Simulation summary

crystal; symmetry; case; functional; remark; result; experimental value
Al3O3N; Pnma; electrons; HSE06+SOC; -; "Seebeck coefficient at 900 K and a carrier concentration of 1e+18 cm⁻³ -510 μV K⁻¹; Seebeck coefficient at 900 K and a carrier concentration of 1e+19 cm⁻³ -314 μV K⁻¹; Seebeck coefficient at 900 K and a carrier concentration of 1e+20 cm⁻³ -136 μV K⁻¹"; -
Zn2TeSe; R3m; -; HSE06+SOC; -; "intrinsic carrier concentration n_i at T = 600 K 5e+13 per cm³; intrinsic carrier concentration n_i at T = 900 K 6.1e+15 per cm³"; -
Ge2PtSiSr; I4mm; -; r²SCAN; metallic, and in good metals electrons carry most of the heat; "electron thermal conductivity k_e at 300 K (WF law) 37 W/(m·K); Pugh ratio (K/G) 2.14; longitudinal elastic wave velocity (v_l) 4.49 km s⁻¹; speed of sound (transverse waves) 2.41 km s⁻¹; average sound velocity 2.69 km s⁻¹; Debye temp. 296 K; minimum lattice thermal conductivity κ_min 0.71 W/(m·K)"; -
BaMg2O3; Immm; -; r²SCAN; -; compression modulus 117 GPa; -
BaPd3S4; Pm-3n; -; r²SCAN; -; "CIELAB lightness L* 70; CIELAB a* (+ red, − green) -3; CIELAB yellow-blue coordinate b* 1; CIELAB chroma 3"; -
Be15Hf2Ni2; R-3m; -; r²SCAN; -; electronic density of states at the Fermi level N(E_F) 0.28 per eV per atom; -
Br3H3PbS; Cm; -; r2SCAN shifted to the HSE06 gap+SOC; -; "long-wavelength refractive index 2.13; ε_inf 4.55; refractive index at a wavelength of 589 nm 2.26; birefringence Δn at long wavelengths 0.089; Δn at 589 nm 0.141; constringence 10"; -
LuWN3; R3c; -; GGA-PBEsol; doubtful; orientationally averaged effective hole mass (harmonic average) 0.805 m_e; -
pyrochlore yttrium dititanate; Fd-3m; -; r²SCAN; -; enthalpy of formation -3.65 eV atom⁻¹; formation enthalpy -3870 kJ/mol (powder, 298.15 K, oxide melt solution calorimetry)
Ta2V3W; R-3m; biaxially strained by +2% in the (11-20) plane; MS1; doubtful: the average over energy may be far from the value at the Fermi level itself, and can even change the other way; electronic density of states near the Fermi level (within about 0.2 eV) 0.536 states/eV per atom; -
GaMg2N4Sb; Pmn21; T = 600 K; r²SCAN; -; "intragranular κ_lat along the a axis (grain size 100 nm) 17 W/(m·K); b-axis lattice thermal conductivity of a single 100 nm grain 7.9 W/(m·K); c-axis κ_ph within one 100 nm crystallite 12 W/(m·K)"; -
C16H16Cl2N4O6; P-1; -; r2SCAN+rVV10; -; theoretical smallest valence-to-conduction band separation at the same k-point 2.76 eV; -